DFT results

At the r2SCAN level, HfRh2Pt (space group No. 123) shows an avg. Bader vol. (Hf) of 11.5 Å³, an avg. Bader vol. (Rh) of 15.8 Å³ and an avg. Bader vol. (Pt) of 18.2 Å³.
According to r2SCAN, bismuth at the molybdenum position (BiMo) in A15 Mo3Ge (sublattice concentration 1/24) has a ΔE_sub of 4.57 eV.
According to TASK, YPtSb (space group F-43m) (on the r2SCAN structure) has a calculated Eg^dir of 0.49 eV. Measurements on YPtSb (F-43m) find a band gap of 0.16 eV (high-temperature resistivity).
At the r2SCAN+rVV10 level, ScSnTe (space group No. 129) shows a nearest-neighbour Sn–Sn distance of 2.88 Å and a Sc–Te nearest-neighbor distance of 3.01 Å.
At the PBEsol level, lead zirconate (PbZrO3) (space group No. 167) shows a lowest optical phonon frequency at Γ (imaginary shown as negative) of -79.11 1/cm.
According to r2SCAN+rVV10, P-6m2 WN(10-10)/Imma Zn2SnO4(010) [spinel (110)] (remark: this method failed a lab check: work of separation) has an ideal work of separation (W_sep) of 2.09 J m⁻².
According to N12-SX, PbHfO3 (space group R3m) (-1.5% biaxial strain in the (0001) plane) has a calculated band gap of 4.32 eV. In the lab, unstrained PbHfO3 (perovskite, Pbam) shows a band gap of 3.4 eV (optical measurement).
According to r2SCAN+rVV10 with HSE06 band edges, a thallium vacancy (VTl) in TlRe3Se4Cl2 (space group No. 2) (Δμ at the growth limit of lowest defect ΔHf) (remark: further charges may be stable) has an E_f(q = -1, EF = E_VBM) of 0.98 eV.
At the r2SCAN+rVV10 level, germanium ditelluride (GeTe2) (space group No. 122) (at T = 600 K) shows a cubic anharmonic force as a percentage of the harmonic force at classical thermal displacements of 27, a percentage contribution of four-phonon processes to the scattering of heat-carrying phonons of 21 and a percent of lattice heat conduction due to interband phonon tunneling of 14.
According to r2SCAN, LuSc7O4 (space group No. 160) has a bulk modulus of 107 GPa.
At the HSE06 level, a neutral tin vacancy (VSn) (site 4 of 4) in Sn4SiGe3 (space group No. 25) (32-atom cell, chemical potentials of the pure elements) (remark: doubtful: it includes the strain energy of another functional's geometry) shows an energy of formation of 1.07 eV.
At the r2SCAN+rVV10 level, HgZnSe2 (space group No. 31) shows a conduction-band effective mass along a of 0.049 m₀, an electron effective mass along [010] of 0.068 m₀ and a me* along c of 0.074 m₀.
At the PBEsol level, CdSnSTe (space group No. 11) (constrained to the PbSnSTe lattice) shows a mean nearest-neighbour distance of 2.873 Å and a mean bond length between the Cd site and its 6 nearest neighbours of 2.967 Å.
At the r2SCAN level, Na2Sm2Ti3O10 (space group I4/mmm) shows a per-atom electron population of the occupied Sm(5d) states of 1.1, a barycentre of the filled part of the Sm 5d band referenced to the valence band edge Ev of -2.97 eV, a per-atom electron population of the occupied Ti(3d) states of 2.0, a barycentre of the filled part of the Ti 3d band referenced to the valence band edge Ev of -3.31 eV, a per-atom electron population of the occupied O(2p) states of 4.9 and a barycentre of the filled part of the O 2p band referenced to the valence band edge Ev of -2.31 eV.
According to r2SCAN, Na10Be4Si4O17 (space group No. 215) has a calculated Eg^dir of 5.30 eV.
At the r2SCAN+U level, YCr2O6 (space group No. 162) shows a net spin moment of 0.33 μ_B/atom.
According to r2SCAN, BaSrCa2Pt (space group No. 123) has a magnitude of CQ(Sr) of 8.21 MHz, a Sr NQR frequency ν_NQR (highest line) of 1.37 MHz, an electric field gradient (EFG) Vzz at calcium nuclei of -4.33 ×10²¹ V/m², an asymmetry parameter η of the Ca EFG tensor of 0.01, a magnitude of CQ(Ca) of 4.27 MHz and a Ca NQR frequency ν_NQR (highest line) of 0.915 MHz.
At the r2SCAN with HSE06 band edges level, magnesium at the scandium position (Mg_Sc) in scandium vanadate (ScVO4) (space group No. 63) shows a number of unpaired electrons in the +1 charge state of 0.00, a number of unpaired electrons in the 0 charge state of 1 and a number of unpaired electrons in the -1 charge state of 0.00.
According to r2SCAN, cubic Laves phase YbCo2 has a frequency of the strongest Raman-active phonon of 122 1/cm.
At the r2SCAN level, YMgNi (space group P-62m) shows an E_form of -0.26 eV per atom.
According to r2SCAN, Zr3RuB7 (space group No. 63) has a worst-axis ρ0λ of 21.1 ×10⁻¹⁶ Ω m².
At the BEEF-vdW level, Ca2AlNbO6 (space group No. 225) shows a bulk modulus of 170 GPa.
According to r2SCAN+rVV10, CsLiThTe3 (space group No. 63) has a magnitude of CQ(Li) of 0.037 MHz, a Li NQR frequency ν_NQR (highest line) of 0.020 MHz, an electric field gradient (EFG) Vzz at thorium nuclei of -6.98 ×10²¹ V/m², an asymmetry parameter η of the Th EFG tensor of 0.90, a magnitude of CQ(Th) of 525 MHz and a Th NQR frequency ν_NQR (highest line) of 141 MHz.
According to DD-PBE0, PbCd3S2Se2 (space group No. 160) has a calculated smallest valence-to-conduction band gap at the same k-point of 1.953 eV.